PbSnGePAs (P1) / DFT (PBEsol) (remark: doubtful: it relaxed to a cell whose proportions differ from the given one's by over 8%) / V/N: 25.9 Å3/atom
calcium acetylide (Cmcm) / r2SCAN meta-GGA / V/N: 12.8 Å3/atom; vs expt.: CaC2 (P-1): volume 16.32 Å³/atom (diffraction)
Ga2TeS (P6_3mc), under biaxial strain of +2.4% in the (0001) plane / rVV10 / V/N: 27.9 Å3/atom
K2Cu3Se2Br (R-3m) / r2SCAN+rVV10 / V/N: 27.4 Å3/atom
HgSiSe (Pmn21) / DFT-LDA / V/N: 21.3 Å3/atom
La2Pt2O7 (Fd-3m) / r2SCAN meta-GGA / V/N: 13.3 Å3/atom
C4H15N5O5S (P-1) / r2SCAN+rVV10 / V/N: 8.3 Å3/atom; vs expt.: volume 8.98 Å³/atom (293 K, diffraction)
SrMgAsCl (R3m) / PET-OMat-S (machine-learned potential) / V/N: 28.9 Å3/atom
Sr2ScNbO6 (I4/m) / optPBE-vdW / V/N: 13.4 Å3/atom
Zn10Si9As4P12Te4 (I-4) / r2SCANh / V/N: 21.0 Å3/atom
Na3AsBr6 (P2_1/c) / r2SCAN+rVV10 / V/N: 27.2 Å3/atom
NaTl2NpCl8 (P2/m) / r2SCAN+rVV10 / V/N: 30.6 Å3/atom
Ba2YZrO6 (Fm-3m) / r2SCAN meta-GGA / V/N: 16.1 Å3/atom
LiHf3B8 (P6/mmm) / r2SCAN meta-GGA / V/N: 9.8 Å3/atom
C2H8N2 (P2_1/c), under 2 GPa / rVV10 / V/N: 6.3 Å3/atom; vs expt.: C2H8N2 (P21/c) at ambient pressure: volume 6.74 Å³/atom (296 K, diffraction)
Cu2RuWO6 (P-1) / r2SCAN meta-GGA / V/N: 11.4 Å3/atom
InGa4As2Sb3 (R3m), -0.75% uniaxial strain along [0001] / PET-OMat-S (machine-learned potential) / V/N: 28.5 Å3/atom
Al4S4TeSe (Imm2) / PET-OMAD-S (machine-learned potential) / V/N: 24.5 Å3/atom
Ga2AlNAs2 (I-4m2), at 5 GPa / r2SCAN meta-GGA / V/N: 17.6 Å3/atom
FrAlS2 (C2/c) / r2SCAN+rVV10 / V/N: 31.2 Å3/atom
Pt3Ag2Au4 (Cm) / r2SCAN+rVV10 / V/N: 16.4 Å3/atom
c-boron monoarsenide, +3% strain applied along the [001] axis / HISS / V/N: 13.7 Å3/atom; vs expt.: unstrained BAs (F-43m): volume 13.63 Å³/atom (diffraction)
Zr2AgAuZn4 (Amm2) / HSE06 hybrid DFT / V/N: 17.3 Å3/atom
LuAgSi (P-62m) / r2SCAN meta-GGA / V/N: 18.9 Å3/atom
Al4AsSb3 (P-4m2), +1% uniaxial strain along [100] / PET-MAD-S 1.6 (machine-learned potential) / V/N: 27.9 Å3/atom
ScGa2AlN4 (Pmm2) / r2SCAN meta-GGA / V/N: 11.8 Å3/atom
SrZnF4 (Cmcm) / DFT (PBEsol) / V/N: 14.2 Å3/atom; vs expt.: SrZnF4 (I41/a): volume 14.42 Å³/atom (diffraction)
HfTe3O8 (Ia-3) / r2SCAN meta-GGA / V/N: 15.2 Å3/atom; vs expt.: volume 14.99 Å³/atom (diffraction)
RbLaSe2 (R-3m) / WC / V/N: 33.3 Å3/atom; vs expt.: volume 33.60 Å³/atom (153 K, diffraction)
lithium perchlorate (Pnma) / optB88-vdW / V/N: 11.8 Å3/atom; vs expt.: volume 11.91 Å³/atom (173 K, diffraction)
Mg2Cd2ZnS5 (I-4m2) / PET-MAD-S 1.6 (machine-learned potential) / V/N: 23.0 Å3/atom
Cu2Zn2MnSnO6 (Pm) / r2SCAN+U / V/N: 12.6 Å3/atom